Free carriers (electrons) in Al6 Ca4 O12 S1 (I4̄3m, no. 217) was studied in r²SCAN with spin–orbit coupling, where its (S²σ/τ)_max at T = 300 K equals 2.8 ×10¹⁰ W/(m K² s), its (S²σ/τ)_max at T = 600 K equals 7.7 ×10¹⁰ W/(m K² s) and its (S²σ/τ)_max at T = 900 K equals 14 ×10¹⁰ W/(m K² s).
hexagonal WS₂(0001) with a hexagonal VB₂(101̄1) overlayer was studied in r²SCAN+rVV10, where its shortest nearest-neighbor distance across the interface equals 2.72 Å and its interfacial dipole shift equals 0.321 eV.
Within DFT (PBEsol), a neutral missing In atom (V_In) in intermetallic Ni₉InSn₂ (P4/mmm, no. 123) (48 atoms per supercell) is found to have an electronic DOS in a window of about ±0.4 eV centered on the Fermi energy of 1.095 states/eV per atom, a near-EF spin polarization of -19.88 %, a total spin moment ms of the cell of 5.611 μB and a maximum site-projected spin moment of 0.368 μB.
Experiment gives Ag2F5 (P-1) a volume of 13.96 Å³/atom (diffraction). Within DFT (r2SCAN), Ag2F5 (P-1) is found to have a volume per atom of 13.9 Å³/atom.
Within r²SCAN+rVV10 with HSE06 band edges, P6/mmm LaGa2(10-12) on I-42d ZnSnSb2(110) (remark: this method failed a lab check: a barrier's change between two metals on one substrate) is found to have an n-type Schottky barrier height of 0.202 eV and a p-type Schottky barrier height of 0.160 eV.
Within PET-OMAD-S (machine-learned potential), Ba5 S1 Se1 Te3 (Cm, no. 8) (strained +1.8% in shear between [001] and [010]) is found to have a lowest zone-center optical phonon frequency (negative if imaginary) of 44.18 cm-1.
Ca₂Pd₄ZnSb₃ (calcium palladium zinc antimonide) (P4̄m2, no. 115) was studied in DFT (r2SCAN), where its Ca-site Vzz equals 0.58 ×10²¹ V/m², its Ca-site field-gradient asymmetry parameter equals 0.33, its Ca NQCC (absolute value) equals 0.569 MHz, its max. NQR freq. (Ca) equals 0.120 MHz, its Zn-site Vzz equals 2.25 ×10²¹ V/m² and its Zn-site field-gradient asymmetry parameter equals 0.00.
Within DFT (r2SCAN), K₂Na₄Be₂O₅ (potassium sodium beryllium oxide) (P4₂/mnm, no. 136) is found to have a frequency of the strongest IR mode of 926 cm-1, a band strength A of the most intense IR absorption of 1411 km/mol, a ΣI_IR of 5195 km/mol and a highest polar LO phonon frequency of 1012 cm-1.
Within PET-OMat-S (machine-learned potential), Ba₅V₅O₁₄ (barium vanadium oxide) (P3̄m1, no. 164) ((0001) in-plane biaxial strain of +1.5%) is found to have a volume per atom of 15.5 Å³/atom.
Cr₃Hf on top of a-HfO₂ was studied in DFT (r2SCAN) (remark: a learned potential made the glass; this method failed a lab check: effective work function on HfO₂), where its effective metal work function equals 3.717 eV.
Within DFT (r2SCAN), intermetallic Hf₄Rh₃Cu (I4/mmm, no. 139) is found to have a shear modulus G of 43.5 GPa, an elastic modulus of 120 GPa, a transverse contraction ratio of 0.38, a ρ of 13.1 g/cm³, a bulk modulus of 158 GPa and a universal elastic anisotropy index of 0.58.
Pd2Au8In (C2/m) was studied in DFT (r2SCAN), where its Pd-site Vzz equals -0.67 ×10²¹ V/m², its Pd-site field-gradient asymmetry parameter equals 0.33, its Pd NQCC (absolute value) equals 10.6 MHz, its max. NQR freq. (Pd) equals 3.13 MHz, its In-site Vzz equals 1.01 ×10²¹ V/m² and its In-site field-gradient asymmetry parameter equals 0.84.
NaLaI₄ (sodium lanthanum iodide) (P2/m, no. 10) was studied in hybrid DFT (HSE06), where its computed bandgap equals 3.33 eV.
Antisite Ti on the Ge sublattice (Ti_Ge) in Ge2 O6 Ti1 (C2/c, no. 15) was studied in r²SCAN with HSE06 band edges, where its N_unpaired (q = +3) equals 1, its N_unpaired (q = +2) equals 0.00, its N_unpaired (q = +1) equals 1 and its N_unpaired (q = 0) equals 0.00.
Within SCAN, LaPd₆Sb (lanthanum palladium antimonide) (P4/mmm, no. 123) (remark: doubtful: it includes the strain energy of another functional's geometry) is found to have a ΔEf of -0.58 eV per atom.
Within r²SCAN+rVV10, Cs₃In₂Cl₇ (cesium indium chloride) (I4/mmm, no. 139) is found to have a DOS(EF) of 0.16 per eV per atom.
Within r²SCAN with spin–orbit coupling, free carriers (electrons) in Be2 S1 Te1 (I4̄2d, no. 122) is found to have a Seebeck coefficient (1e+18 cm⁻³ doping, 600 K) of -557 μV/K, a Seebeck coefficient (1e+19 cm⁻³ doping, 600 K) of -361 μV/K, a Seebeck coefficient (1e+20 cm⁻³ doping, 600 K) of -178 μV/K and a Seebeck coefficient (1e+21 cm⁻³ doping, 600 K) of -53 μV/K.
LiNpCu2P2 (P-3m1) was studied in DFT (r2SCAN), where its interband imaginary permittivity ε″ at 3 eV equals 13 and its interband imaginary permittivity ε″ at 5 eV equals 9.8.
BaCaN (barium calcium nitride) (P3m1, no. 156) was studied in r²SCAN+rVV10, where its Ca NQCC (absolute value) equals 1.17 MHz, its max. NQR freq. (Ca) equals 0.251 MHz, its N-site Vzz equals 0.86 ×10²¹ V/m², its N-site field-gradient asymmetry parameter equals 0.00, its N NQCC (absolute value) equals 0.423 MHz and its max. NQR freq. (N) equals 0.317 MHz.
Within DFT (r2SCAN), Si on Ga's site next to Te on P's site in zinc-blende GaP (F-43m) is found to have a transition level (2+/0) above Ev of 1.21 eV.
Within DFT (r2SCAN), Ga4 N1 P1 Sb2 (Pmm2, no. 25) is found to have a volume per atom of 21.6 Å³/atom.
Lu3NiRh2 (P4/mmm) was studied in DFT (r2SCAN), where its real dielectric function ε1(633 nm) equals -5.5 and its imaginary part of the relative permittivity at 633 nm equals 9.6.
Within DFT (r2SCAN), RhNbO4 (P2/c) (at 600 K) is found to have a lattice contribution to the thermal conductivity parallel to a of 5.7 W/mK, a lattice contribution to the b-axis thermal conductivity of 5.1 W/mK and a κ_lat (c axis) of 8.9 W/mK.
Within DFT (r2SCAN), CaCu2O4 (I41/a) is found to have a % change in a per 1% change in cell volume of 0.44 and a per cent change in c-axis length for a unit-cell volume change of 1 per cent of 0.12.